Calculated properties

DFT-PBE gives LuB2C2 (P4/mbm) a density of 7.49 g/cm3, an energy relative to competing phases of 40 meV per atom, an atomization energy per atom of 6.87 eV/atom and a density of states at the Fermi energy of 0.16 per eV per atom.
DFT-r2SCAN predicts that Cs2ZrF6 (P63mc) has an occupied Cs p-band center of -3.86 eV.
DFT-r2SCAN predicts that ScZr3Fe8 (R3m) has a current polarization (j_↑ − j_↓)/(j_↑ + j_↓) of 17 %, a lowest plasma frequency ωp along any direction of 3.20 eV, a highest Drude plasma frequency along any direction of 3.41 eV, a ρλ figure of merit of 16.1 10⁻¹⁶ Ω m², a resistivity–mean free path product along the most favorable axis of 15.5 10⁻¹⁶ Ω m² and a (ρλ)_max (worst axis) of 17.4 10⁻¹⁶ Ω m².
r2SCAN+U gives MgMn(BO3)2 (R-3) a maximum atomic magnetic moment μ_max of 2.66 Bohr magnetons, a magnetisation μ0M of 0.00 T and a FM stabilisation energy against the most favourable competing order of -0.5 meV per magnetic atom.
r2SCAN+rVV10 predicts that InCr2 (I4/mmm) (remark: doubtful: it includes the strain energy of another functional's geometry) has a formation energy of 0.4 eV/atom.
VASP (PBEsol) predicts that GaSe with 10^18.31 magnesium dopant atoms per cubic centimetre, synthesized at 620 °C with the anion share set to 1 has a log10 of the hole concentration in cm⁻³ of 18.08 and a log10 of the number of compensating elementary charges per cm³ of 16.4.
DFT-PBEsol gives CaAs (P-62m) a formation energy of -1.1 eV/atom.
r2SCANh predicts that AlCaLiF6 (P312) has a computed electronic band gap of 9.9 eV. Measurements on AlCaLiF6 (Li2ZrF6 type, P-31c) find a band gap of 12.65 eV.
DFT (LDA) predicts that HfIr3 (Pm-3m) has a V/N of 15 A^3/atom. In experiments on HfIr3 (Pm-3m), the volume is 15.23 Å³/atom (diffraction).
rev-vdW-DF2 gives BN (F-43m) a V/N of 6 A^3/atom. Measurements on BN (F-43m) find a volume of 5.91 Å³/atom (diffraction).
r2SCAN+D4 gives Ag2Ga3Cl13 (Cm) a net spin moment of 0.0 μB/atom.
DFT-HSE06 predicts that matlockite-type BaFBr (P4/nmm) has a computed smallest valence-to-conduction band gap at the same k-point of 6.041 eV. As measured, it has an optical gap of 7.6 eV (excitation spectrum threshold).